Calculated properties

[r2SCAN meta-GGA] sodium zinc phosphide (NaZnP) [P4/nmm]: density ρ = 3.56 g/cm³, ΔE vs. competing phases = 21 meV atom⁻¹, atomisation energy per atom = 2.51 eV/atom
[r2SCAN meta-GGA] Na2BaUOS4 [Pm]: density ρ = 4.46 g/cm³, ΔE vs. competing phases = 143 meV atom⁻¹, atomisation energy per atom = 4.57 eV/atom
[r2SCAN+rVV10] CdTe [P6422]: density ρ = 6.47 g/cm³, ΔE vs. competing phases = 72 meV atom⁻¹, atomisation energy per atom = 2.36 eV/atom; vs measured: CdTe (F-43m): cohesive energy 99 kcal/mol; CdTe (zinc blende, F-43m): density 5.8 g/cm³
[r2SCAN meta-GGA] manganic phosphate (MnPO4) [C2/c]: density ρ = 3.78 g/cm³, ΔE vs. competing phases = -46 meV atom⁻¹, atomisation energy per atom = 5.29 eV/atom; vs measured: MnPO4 (purpurite, Pnma): density 3.4 g/cm³
[r2SCAN meta-GGA] rubidium bismuth telluride (RbBiTe2) [R-3m]: density ρ = 5.82 g/cm³, ΔE vs. competing phases = -54 meV atom⁻¹, atomisation energy per atom = 2.62 eV/atom
[r2SCAN meta-GGA] NaInO2 [Fd-3m]: density ρ = 5.75 g/cm³, ΔE vs. competing phases = 5 meV atom⁻¹, atomisation energy per atom = 4.16 eV/atom
[r2SCAN+rVV10] Mn-Cu-Bi compound Mn4CuBi4 [P-3m1]: density ρ = 9.21 g/cm³, atomisation energy per atom = 3.09 eV/atom, DOS at E_F = 0.363 per eV per atom
[r2SCAN meta-GGA] cubic perovskite cesium calcium iodide: density ρ = 3.91 g/cm³, ΔE vs. competing phases = 21 meV atom⁻¹, atomisation energy per atom = 3.15 eV/atom; vs measured: CsCaI3 (Pnma): density 4.1 g/cm³ (single crystal)
[r2SCAN meta-GGA] LaMnSiN3 [Cm]: density ρ = 5.53 g/cm³, ΔE vs. competing phases = 118 meV atom⁻¹, atomisation energy per atom = 5.54 eV/atom
[r2SCAN meta-GGA] yttrium nickel germanide (YNiGe2) [Cmcm]: density ρ = 6.91 g/cm³, atomisation energy per atom = 4.88 eV/atom, DOS at E_F = 0.396 per eV per atom
[DFT (PBEsol)] CsCl-type ScCu: density ρ = 5.425 g/cm³, avg. NN distance r_NN = 2.784 Å, a-axis lattice constant = 3.214 Å, ⟨d⟩ from the Cu site to its 8 NNs = 2.784 Å; vs measured: a = 3.257 Å (experimental lattice constant quoted from earlier work)
[r2SCAN meta-GGA] BaGeP2 [I-42d]: density ρ = 4.34 g/cm³, ΔE vs. competing phases = 59 meV atom⁻¹, atomisation energy per atom = 3.88 eV/atom
[DFT (PBE)] nickel hafnium tantalum oxide (Ni2Hf3Ta2O13) [Pm]: density ρ = 7.13 g/cm³, ΔE vs. competing phases = 88 meV atom⁻¹, atomisation energy per atom = 6.91 eV/atom, DOS at E_F = 0.16 per eV per atom
[r2SCAN meta-GGA] sodium magnesium aluminum oxide (NaMgAlO3) [C2/m]: density ρ = 3.64 g/cm³, ΔE vs. competing phases = 76 meV atom⁻¹, atomisation energy per atom = 5.27 eV/atom
[r2SCAN meta-GGA] manganese cobalt nitride (Mn2Co2N) [P4/mmm]: density ρ = 7.06 g/cm³, atomisation energy per atom = 4.30 eV/atom, DOS at E_F = 0.49 per eV per atom
[r2SCAN+rVV10] CsAuBrCl2 [I4/mmm]: density ρ = 5.20 g/cm³, ΔE vs. competing phases = 15 meV atom⁻¹, atomisation energy per atom = 2.95 eV/atom